Computed values

Q: What does r²SCAN give for Nb₂V₆BeB₄ (I4/mcm)?
A: The volume is 11 Å^3/atom.

Measurements on Cr4As3 (Cm) find a volume of 15.15 Å³/atom (diffraction).
Task: estimate the r²SCAN result for Cr₄As₃ (Cm).
Answer: volume 16 Å^3/atom

Task: estimate the r²SCAN result for ordered ScMg₀.₅Zn₀.₅Ga (P6̄m2).
Answer: volume 18 Å^3/atom

Task: estimate the r2SCAN+rVV10 result for TlCaNdCl₆ (P3̄1c).
Answer: volume 32 Å^3/atom